r2SCAN+U predicts that Mg2NiWO6 [R3, No. 146] (at 600 K) has an a-axis phonon thermal conductivity κph of 3.5 W m-1 K-1, a κL along b of 3.5 W m-1 K-1 and a κph ∥ c of 3.4 W m-1 K-1.
DFT (r2SCAN) predicts that Cu2Au3Zn4 [Immm, No. 71] has an imaginary dielectric function ε2 (interband only) at 3 eV of 9.8 and an imaginary dielectric function ε2 (interband only) at 5 eV of 4.6.
r2SCAN+rVV10 gives AuSnBi2 [P4/nmm, No. 129] a colour parameter L* of 87, a CIELAB red-green coordinate a* of 0.00, a CIELAB yellow-blue coordinate b* of 1 and a colour coordinate C* (CIELAB) of 1.
r2SCAN+U shifted to the HSE06 gap gives Li3Ni4SbO8 [C2/m, No. 12] a direct absorption edge (α = 1 μm⁻¹) of 4.42 eV, a calculated onset energy in excess of the band gap Eg of 1.12 eV, a direct absorption edge (α = 10 μm⁻¹) of 4.79 eV, a direct absorption coefficient at 589 nm of 0.00 per μm and a photovoltaic efficiency limit of a 0.5 μm film from direct optical transitions of 0.0 %.
DFT (r2SCAN) gives Ba2Zn3AlSn4 [P-4m2, No. 115] an imaginary dielectric function ε2 (interband only) at 0.5 eV of 24, an imaginary dielectric function ε2 (interband only) at 0.75 eV of 18, an imaginary dielectric function ε2 (interband only) at 1 eV of 18, an imaginary dielectric function ε2 (interband only) at 1.25 eV of 18, an imaginary dielectric function ε2 (interband only) at 1.5 eV of 19 and an imaginary dielectric function ε2 (interband only) at 2 eV of 25.
DFT (r2SCAN) gives Hg2MgZn3S6 [Cm, No. 8] (+2.25% shear strain between [001] and [010]) a lowest zone-centre optic mode frequency (negative when imaginary) of 18.91 1/cm.
optB88-vdW gives HgTe (mercury telluride) [P3221, No. 154] (+3.6% shear strain between [11-20] and [0001]) an E_strain of 2.028 meV/atom and a τ_shear of 0.544 GPa.
DFT (r2SCAN) predicts that SrBi4Si3O13 [P63, No. 173] has an electron effective mass mn* (density of states) of 3.8 m0, an effective DOS Nc (T = 300 K) of 1.9e+20 cm^-3, an energy difference between the first and second conduction bands of 0.00 eV, a hole effective mass mp* of 2.6 m0, a valence-band density-of-states effective mass of 6.9 m0 and a VB effective density of states at room temperature of 4.5e+20 cm^-3.
r2SCAN+SOC predicts that V2BC [Amm2] (on the lattice of Ti2BC) has a density of states within about 0.2 eV of the Fermi energy of 0.597 states/eV per atom and a Fermi-surface average of vF of 3.503 10⁵ m/s.
r2SCAN+D3(BJ) gives CO2 (carbon dioxide) [Pnma, No. 62] (at 1 GPa) an atomic volume of 13 Å^3/atom. In experiments on CO2 (Pa-3) at ambient pressure, the volume is 14.82 Å³/atom (150 K, diffraction).
r2SCAN + spin-orbit coupling predicts that holes in the valence band of Ba2GaSbO [P21/m, No. 11] (remark: The undoped crystal's own electrons and holes change the coefficient by 10 μV/K or more up to 10¹⁹ per cm³ at 600 K and up to 10²⁰ at 900 K, and the second set's often at heavier doping and lower temperature too. Those values, of which some even have their sign reversed, hang on the gap, and on giving electrons and holes the same relaxation time. r2SCAN usually makes a gap too narrow. HSE06 gives these bands a gap of 0.51 eV) has an absolute Seebeck coefficient S(T = 900 K) at doping level N = 1e+18 cm⁻³ of -80 μV/K, an absolute Seebeck coefficient S(T = 900 K) at doping level N = 1e+19 cm⁻³ of 77 μV/K, an absolute Seebeck coefficient S(T = 900 K) at doping level N = 1e+20 cm⁻³ of 238 μV/K and an absolute Seebeck coefficient S(T = 900 K) at doping level N = 1e+21 cm⁻³ of 74 μV/K.
DFT (r2SCAN) gives V4ZnGa3 [Pmna, No. 53] an average Bader charge of V of 0.61 e, an average Bader charge of Zn of -0.46 e and an average Bader charge of Ga of -0.66 e.
DFT (r2SCAN) gives CaPtAuSb2 [P21/m, No. 11] a reflectance at 450 nm of 45 %, a reflectance at 550 nm of 45 %, a reflectance at 633 nm of 47 % and a reflectance at 650 nm of 48 %.
DFT (r2SCAN) predicts that LaRh6Si3Sb [P-6m2] has a C_abs/V of a small sphere in water (400–700 nm) of 14 μm²/μm³ and a C_abs/V of a small sphere in water (700–1350 nm) of 4.3 μm²/μm³.
DFT (r2SCAN) predicts that the Mössbauer hyperfine parameters of 193Ir in Fe3RuIr4 [Pmma, No. 51] has a mean isomer shift δ with respect to metallic iridium of 0.65 mm/s.
DFT (r2SCAN) gives kagome FeSn [P6/mmm] a B0 of 95 GPa.
DFT (r2SCAN) gives SrSnV2O8 [C2/c, No. 15] a shear modulus G of 33.6 GPa, a Young's modulus of 85.4 GPa, a Poisson's ratio ν of 0.27, a density ρ of 4.07 g/cm3, a modulus of hydrostatic compression of 55.9 GPa and a Ranganathan–Ostoja-Starzewski anisotropy index of 0.97.
HSE03 gives Zr2AuZn [Cmmm] a lowest zone-centre optic mode frequency (negative when imaginary) of 80.87 1/cm.
r2SCAN+U + spin-orbit coupling predicts that holes in the valence band of La4NiO8 [Cmmm, No. 65] (remark: The undoped crystal's own electrons and holes change the coefficient by 10 μV/K or more up to 10¹⁹ per cm³ at 900 K, and the second set's often at heavier doping and lower temperature too. Those values hang on the gap, and on giving electrons and holes the same relaxation time. HSE06 gives these bands a gap of 2.18 eV) has a maximum power factor per unit relaxation time (PF/τ) at room temperature of 13 ×10¹⁰ W/(m K² s), a maximum power factor per unit relaxation time (PF/τ) at 600 K of 17 ×10¹⁰ W/(m K² s) and a maximum power factor per unit relaxation time (PF/τ) at 900 K of 20 ×10¹⁰ W/(m K² s).
DFT (r2SCAN) predicts that La5ScMg6 [Cmmm, No. 65] has a ρλ along the worst axis of 27.7 ×10⁻¹⁶ Ω m² and a spin polarization of the current of -9 %.
DFT (r2SCAN) gives Mg2NiAl3 [P63/mmc, No. 194] a colour parameter L* of 86, a CIELAB red-green coordinate a* of -1, a CIELAB yellow-blue coordinate b* of 3 and a colour coordinate C* (CIELAB) of 3.
DFT (r2SCAN) gives tau-manganese aluminum a reflectance at 450 nm of 46 %, a reflectance at 550 nm of 48 %, a reflectance at 633 nm of 53 % and a reflectance at 650 nm of 54 %.
r2SCAN + spin-orbit coupling gives holes in the valence band of Ge2TeSe [R-3m, No. 166] (remark: The undoped crystal's own electrons and holes change the coefficient by 10 μV/K or more up to 10¹⁸ per cm³ at 600 K and up to 10¹⁹ at 900 K, and the second set's often at heavier doping and lower temperature too. Those values hang on the gap, and on giving electrons and holes the same relaxation time. r2SCAN usually makes a gap too narrow. HSE06 gives these bands a gap of 0.44 eV) a (S²σ/τ)_max at room temperature subject to abs(S) ≥ 100 μV/K of 4.2 ×10¹⁰ W/(m K² s).
G0W0 from r2SCAN gives ZnBeTe2 [I-42d, No. 122] a calculated difference between the direct and fundamental G0W0 band gaps without excitonic effects of 0.05 eV.
r2SCAN with HSE06 band edges predicts that Mn replacing Ga in GaAl7O12 [R-3, No. 148] has a (0/+) donor level above the valence band of 3.24 eV, a (0/+) donor level below the conduction band of 4.16 eV, a (-/0) acceptor level above the valence band of 4.18 eV, a (-/0) acceptor level below the conduction band of 3.22 eV, a (3-/-) transition level above the valence band of 7.38 eV and a (3-/-) transition level below the conduction band of 0.02 eV.
r2SCAN+U gives K2Fe3(P2O7)2·2H2O [P21/c, No. 14] an electron m* (∥ b) of 38 m0.
r2SCAN+rVV10 gives YbSiCl [P-3m1, No. 164] a first-neighbor distance r(Si–Si) of 2.35 angstrom and a first-neighbor distance r(Yb–Cl) of 2.73 angstrom.
DFT (r2SCAN) gives ekanite (Ca2ThSi8O20) an electron polaron coupling constant α of 2.58, an electron polaron binding energy of 185 meV, a conduction-band polaron mass of 0.91 m0 and a mean longitudinal optical phonon energy of 69 meV.
DFT (r2SCAN) gives Ti3Ta3Sb2 [R32, No. 155] a reflectance at 450 nm of 52 %, a reflectance at 550 nm of 55 %, a reflectance at 633 nm of 54 % and a reflectance at 650 nm of 54 %.
DFT (r2SCAN) gives Hf5NiSb3 [P63/mcm] a C_abs/V of a small sphere in water (400–700 nm) of 14 μm²/μm³ and a C_abs/V of a small sphere in water (700–1350 nm) of 5.5 μm²/μm³.
hybrid DFT (HSE06) predicts that NbTeBr3 [P2/c, No. 13] has a calculated band-gap energy of 1.5 eV.
r2SCAN+rVV10 with HSE06 band edges predicts that Tb replacing Zr in ZrS2 (zirconium disulfide) [P63mc, No. 186] (in the growth that favours it most) has a formation energy in the +1 charge state with the Fermi level at the valence band maximum of 2.17 eV, a formation energy in the 0 charge state with the Fermi level at the valence band maximum of 2.04 eV and a formation energy in the -1 charge state with the Fermi level at the valence band maximum of 2.07 eV.